DFT results

Task: estimate the DFT-HSE06 result for SrAuPdSi2 (I-4m2, no. 119).
Answer: atomic volume 19.1 Å³ per atom

Task: estimate the r2SCAN+D3 result for Ce15B8N25 (R-3c).
Answer: atomic volume 12.6 Å³ per atom
In the lab, it shows a volume of 13.38 Å³/atom (diffraction).